First-principles data

GLLB-SC predicts that rock-salt CaS ([001] axis strained uniaxially by +2.4%) has a calculated band gap of 4.61 eV. As measured, unstrained CaS (Fm-3m) has a band gap of 4.43 eV.
DD-r2SCANH with spin-orbit coupling gives Sr2BiTaO6 in R3 a calculated band gap of 4.20 eV.
DFT (r2SCAN) predicts that TaAuAl intermetallic in P4_122 has a density of 13.79 g/cm³, a cohesive energy of 5.28 eV/atom and a states at Fermi level of 0.45 per eV per atom.
DFT (PBE) predicts that CsCl-type HfIr has a volume of 17.8 Å³/atom.
DFT (LDA) predicts that zinc-blende Si0.5Ge0.5 (pressure: 2 GPa) has a calculated smallest direct gap of 2.387 eV.
DFT (r2SCAN) predicts that Tb2NiN2 in I4/mmm has a volume of 14.4 Å³/atom.
r2SCAN+rVV10 gives B20 FeSi (pressure: 6 GPa) a calculated smallest direct gap of 0.329 eV. Experimentally, FeSi (cubic FeSi (B20), P213) at ambient pressure has a smallest direct gap of 0.07 eV (single crystal, 7 K, spectroscopic ellipsometry).
r2SCAN+rVV10 gives Mg4GeTe5 in I-4 a formation energy of -0.74 eV/atom.
DFT (PBEsol) predicts that AgCuSi (silver copper silicide) in P6_3/mmc has a Drude plasma energy (mean over directions) of 6.533 eV, a Drude plasma energy (in the basal plane) of 6.227 eV, a Drude plasma energy (along c) of 7.105 eV, a resistivity times mean free path, ρλ (mean over directions) of 10.24 10⁻¹⁶ Ω m², a resistivity times mean free path, ρλ (in the basal plane) of 11.37 10⁻¹⁶ Ω m² and a resistivity times mean free path, ρλ (along c) of 8.554 10⁻¹⁶ Ω m².
DFT (LDA) gives Al in Fm-3m a volume of 15.8 Å³/atom. In experiments on Al (Fm-3m), the volume is 16.41 Å³/atom (diffraction).
PBEsol+DMFT at 600 K, paramagnetic predicts that Tl2Ba2CuO6 in I4/mmm (double counting: following, kelvin: 600) has a paramagnet's gap by DMFT of 0.0 eV, a mass enhancement by DMFT of 1.5, an electronic heat capacity coefficient γ by DMFT, per formula unit of 2.5 mJ/(mol K²), a paramagnet's largest lasting local moment along one axis by DMFT of 0.1 μB and a largest instantaneous local moment along one axis by DMFT of 0.73 μB.
DFT (PBEsol) gives B3 AlP ((001) biaxial strain, ε_∥ = +3%, ε_⊥ = 0) a hole mass (harmonic mean over directions) of 0.320 m_e, an energy relative to the unstrained cell of 20.96 meV/atom and a mean in-plane stress, positive in tension of 5.156 GPa.